| Compound | Space group | System | Theory | Result | experiment |
|---|---|---|---|---|---|
| monoclinic ScTaO4(110)/orthorhombic Cs2S3(010) interface | - | - | r2SCAN+rVV10 with HSE06 band edges | valence-band offset (ScTaO4 minus Cs2S3) -2.58 eV; conduction-band offset (ScTaO4 minus Cs2S3) 0.795 eV | - |
| Y5PTe4 | I4/mmm | - | r2SCAN+rVV10 | bandgap calculated with spin–orbit coupling (SOC) 0.00 eV | - |
| Sc2IrIn | P4/mmm | - | r2SCAN meta-GGA | ρ 8.42 g/cc; signed distance to the hull of all other phases (positive above) 9 meV atom⁻¹; atomisation energy per atom 5.23 eV atom⁻¹; electronic density of states at the Fermi level N(E_F) 0.51 per eV per atom | - |
| φ-Al10Mn3 (10-10) | - | - | r2SCAN meta-GGA | surface formation energy 1.37 J/m2 | - |
| Al2CuSe3S | P1, triclinic | - | r2SCAN meta-GGA | closest Al–S contact distance 2.26 Å; closest Cu–S contact distance 2.30 Å; closest Cu–Se contact distance 2.39 Å | - |
| Al2Ag2Se3S | C2, monoclinic | n-type conduction | r2SCAN+SOC | maximum PF/τ at 300 K 1.7 ×10¹⁰ W/(m K² s); maximum PF/τ at 600 K 4.8 ×10¹⁰ W/(m K² s); maximum PF/τ at 900 K 8.6 ×10¹⁰ W/(m K² s) | - |
| β-ZnP2 | P21/c | - | r2SCAN meta-GGA | hole eff. mass (c direction) 0.18 m0; hole effective mass along a* 0.91 m0; b-axis hole effective mass 7.7 m0 | hole mass 4.27 m_e (along a, exciton reflectivity and transmission spectra) |
| cubic spinel In2CdO4 | - | - | DSH | calculated smallest valence-to-conduction band gap at the same k-point 3.627 eV | - |